crystal  space group  functional  predicted energy of the 5d–4f luminescence of Ce³⁺ [eV]
B-type Gd2Si2O7  -  an estimate of Ce³⁺'s light (r2SCAN+U ΔSCF and a learned potential's force constants, scaled to measurement)  3.27
Cs2NaLaI6  Fm-3m  an estimate of Ce³⁺'s light (PBEsol ΔSCF and a learned potential's force constants, scaled to measurement)  3.28